First-principles data

TiNiBe4 [F-43m] by DFT (r2SCAN) -> energy above the convex hull 86 meV per atom, atomisation energy per atom 4.35 eV per atom, DOS at EF 0.07 per eV per atom, band value of the electronic specific heat coefficient 1.02 mJ/(mol K²), crystallographic density Dx 4.10 g/cc
SrCaMg2Si2 [P-3m1] by DFT (r2SCAN) -> energy above the convex hull 73 meV per atom, atomisation energy per atom 3.19 eV per atom, DOS at EF 0.09 per eV per atom, band value of the electronic specific heat coefficient 1.26 mJ/(mol K²), crystallographic density Dx 2.63 g/cc
Ba2GaSnP [P2_1/m] by r²SCAN+rVV10 -> isochoric heat capacity CV at T = 50 K 61.5 J/(mol K), isochoric heat capacity CV at T = 100 K 95.5 J/(mol K), isochoric heat capacity CV at T = 200 K 114.5 J/(mol K), isochoric heat capacity CV at T = 298 K 120.0 J/(mol K), isochoric heat capacity CV at T = 600 K 123.5 J/(mol K), isochoric heat capacity CV at T = 1000 K 124.5 J/(mol K)
SrPdAuSi2 [I-4m2] by PBEsol+DMFT -> Sommerfeld constant 4.780 mJ/(mol K²)
amorphous B75N15Si10 at 2.677 g/cm³ by r²SCAN+rVV10 (remark: a learned potential made the glass) -> vibrational entropy at 300 K 0.955 k_B per atom, zero-point energy 121 meV per atom
Ti3In [Pm-3m] by DFT (r2SCAN) -> energy above the convex hull 0.0 meV per atom, atomisation energy per atom 4.31 eV per atom, DOS at EF 0.58 per eV per atom, band value of the electronic specific heat coefficient 5.44 mJ/(mol K²), crystallographic density Dx 5.74 g/cc
Zr2Ge [P-62m] by DFT (r2SCAN) -> S_vib at 50 K 6.6 J/(mol K), S_vib at 100 K 29.1 J/(mol K), S_vib at 200 K 69.0 J/(mol K), S_vib at 298 K 96.3 J/(mol K), S_vib at 600 K 147.0 J/(mol K), S_vib at 1000 K 185.1 J/(mol K)
nickel diselenide (NiSe2) [C2/m], (001)-plane biaxial strain: +3.6%, cell clamped out of plane by PBEsol+DMFT -> Sommerfeld constant 5.160 mJ/(mol K²) [experiment: unstrained NiSe2 (Pa-3): Sommerfeld coefficient = 8.49 mJ/(mol K²) (by heat capacity)]
SrAuAl4Ge2 [R-3m] by DFT (r2SCAN) -> energy above the convex hull 0.0 meV per atom, atomisation energy per atom 3.91 eV per atom, DOS at EF 0.16 per eV per atom, band value of the electronic specific heat coefficient 3.12 mJ/(mol K²), crystallographic density Dx 5.26 g/cc, SOC-corrected formation energy -0.511 eV per atom
WFeCoSi [F-43m], on the lattice of NbFeCoSi by PBEsol+DMFT -> Sommerfeld constant 49.92 mJ/(mol K²)
La4SbTeS2 [Imma] by r²SCAN+rVV10 -> energy above the convex hull 41 meV per atom, atomisation energy per atom 5.60 eV per atom, DOS at EF 0.48 per eV per atom, band value of the electronic specific heat coefficient 9.04 mJ/(mol K²), crystallographic density Dx 6.10 g/cc, SOC-corrected formation energy -2.054 eV per atom
MgPt2Au [P4/mmm] by DFT (r2SCAN) -> energy above the convex hull 24 meV per atom, atomisation energy per atom 4.68 eV per atom, DOS at EF 0.58 per eV per atom, band value of the electronic specific heat coefficient 5.44 mJ/(mol K²), crystallographic density Dx 16.07 g/cc, SOC-corrected formation energy -0.538 eV per atom